formula & symmetry & system & theory & remark & result & experiment \\
\hline
Sc6ZnP2S3 & C2/m & - & r2SCAN meta-GGA & - & electrons per atom (filled shells, S 3p) 4.8; band centre from the Fermi level (filled shells, S 3p) -5.13 eV & - \\
orthorhombic Ca$_3$Au$_5$Zn$_6$ & Pmmn, orthorhombic & - & r2SCAN meta-GGA & - & mean Bader basin volume (Ca) 13.7 Å³; mean Bader basin volume (Au) 26.7 Å³; mean Bader basin volume (Zn) 15.8 Å³ & - \\
Cs5HBrF3 & Cm & - & r2SCAN meta-GGA & - & mean electronic relative permittivity 2.450; long-wavelength refractive index (mean over directions) 1.565 & - \\
orthorhombic K$_2$CuTaSe$_4$ & Fddd, orthorhombic & - & HSE06 hybrid DFT & - & calculated band gap 2.9 eV & - \\
arsenopyrite-type IrN$_2$ & - & - & r2SCAN meta-GGA & - & band gap's slope at 300 K (by thermal expansion) -0.02 meV/K; band gap's zero point shift (by thermal expansion) -10 meV; band gap's shift at 300 K (by thermal expansion) -14 meV & - \\
tetragonal Cu$_2$MgSnTe$_4$ & I$\bar{4}$, tetragonal & substitutional nitrogen on the tellurium site (N$_\text{Te}$), under the most favorable growth conditions for the defect & r2SCAN+rVV10 with HSE06 band edges & - & formation energy with Fermi level in mid gap 2.66 eV & - \\
monoclinic NbCrW$_4$CN$_5$ & Pm, monoclinic & - & HSE06 hybrid DFT & - & magnetic moment 0.2 μB per atom & - \\
tetragonal Zr$_5$W$_3$ & P4/mmm, tetragonal & - & SevenNet-l3i5 (machine-learned potential) & doubtful: it relaxed to a cell whose proportions differ from the given one's by over 8% & elastic constant C44 40.83 GPa; Poisson's ratio (Hill average) 0.411; longitudinal speed of sound in a polycrystal 3.801 km/s; transverse speed of sound in a polycrystal 1.479 km/s; elastic Debye temperature 182.9 K & - \\
Rb3Y3HfS8 & R-3m & - & r2SCAN+rVV10 shifted to the HSE06 gap & - & refractive index at long wavelengths 2.17; electronic permittivity 4.72; refractive index at 589 nm 2.29; birefringence at long wavelengths 0.123; birefringence at 589 nm 0.160; Abbe number 13 & - \\
monoclinic Sr$_3$P$_{14}$ & P2$_1$/c, monoclinic & CB electrons & HSE06 + spin-orbit coupling & - & Seebeck coefficient at 300 K (doping 1e+18 per cm³) -629 μV/K; Seebeck coefficient at 300 K (doping 1e+19 per cm³) -431 μV/K; Seebeck coefficient at 300 K (doping 1e+20 per cm³) -236 μV/K; Seebeck coefficient at 300 K (doping 1e+21 per cm³) -71 μV/K & - \\
hcp Sc & P63/mmc & - & r2SCAN+rVV10 & - & volume 25 Å³ per atom & volume = 24.81 Å³/atom (diffraction) \\
orthorhombic AuAsS & Pca2$_1$, orthorhombic & (001)-plane biaxial strain: +3% & r2SCAN+D3(BJ) & - & energy relative to the unstrained cell 13.10 meV/atom; mean in-plane stress, positive in tension 3.061 GPa & - \\